Formula	Space group	System	Theory	Result	experiment
Cu5MnSc6	Immm	-	DFT-r2SCAN	distance to the convex hull 37 meV atom⁻¹; cohesive energy per atom 4.11 eV/atom; density of states at the Fermi level 0.65 per eV per atom; unenhanced Sommerfeld coefficient γ 18.5 mJ/(mol K²); theoretical density 5.11 g/cm^3	-
MnCrB3	Cmcm	-	r²SCAN, harmonic	ω_upper/ω_lower of the lowest phonon gap (r2SCAN, 1 if none) 1.27; zero-point energy EZP from r2SCAN phonons 86.5 meV atom⁻¹; DFT (r2SCAN) vibrational entropy at T = 298 K 67.5 J/(mol K); r2SCAN harmonic volumetric specific heat at 298 K 3.417 MJ/(m³·K)	-
Al3CuNb3Si2	P-62m	-	DFT-r2SCAN	distance to the convex hull 73 meV atom⁻¹; cohesive energy per atom 5.27 eV/atom; density of states at the Fermi level 0.51 per eV per atom; unenhanced Sommerfeld coefficient γ 10.80 mJ/(mol K²); theoretical density 5.97 g/cm^3	-
Ag2MgSr2	C2/c	-	DFT-r2SCAN	distance to the convex hull 10 meV atom⁻¹; cohesive energy per atom 2.45 eV/atom; density of states at the Fermi level 0.54 per eV per atom; unenhanced Sommerfeld coefficient γ 6.40 mJ/(mol K²); theoretical density 4.69 g/cm^3	-
NiSrSiN	P4/nmm	(100)-oriented surface, 3.7 Å slab	PBEsol+DMFT	Sommerfeld coefficient 3.156 mJ/(mol K²)	-
Si3C	P31m	-	DFT-r2SCAN	linear CTE α_avg (300 K) 2.792 ppm/°C; heat-capacity-weighted average of the mode Grüneisen parameters at 300 K 0.605; Cp (300 K) 69.00 J/(mol K); entropy at 298.15 K 55.04 J/(mol K)	-
Ga5Co4Mg	P4/mmm	-	DFT-r2SCAN	distance to the convex hull 61 meV atom⁻¹; cohesive energy per atom 3.62 eV/atom; density of states at the Fermi level 0.38 per eV per atom; unenhanced Sommerfeld coefficient γ 9.0 mJ/(mol K²); theoretical density 7.83 g/cm^3	-
Cr3Si-type Nb3Sb	-	-	DFT-r2SCAN	heat capacity Cv at 50 K 22.4 J/(mol K); heat capacity Cv at 100 K 61.6 J/(mol K); heat capacity Cv at 200 K 87.6 J/(mol K); heat capacity Cv at 298 K 94.0 J/(mol K); heat capacity Cv at 600 K 98.4 J/(mol K); heat capacity Cv at 1000 K 99.2 J/(mol K)	Nb0.75Sb0.25 (alloy, Pm-3n): heat capacity = 24.45 J/(mol K) (300 K, heat-pulse calorimetry)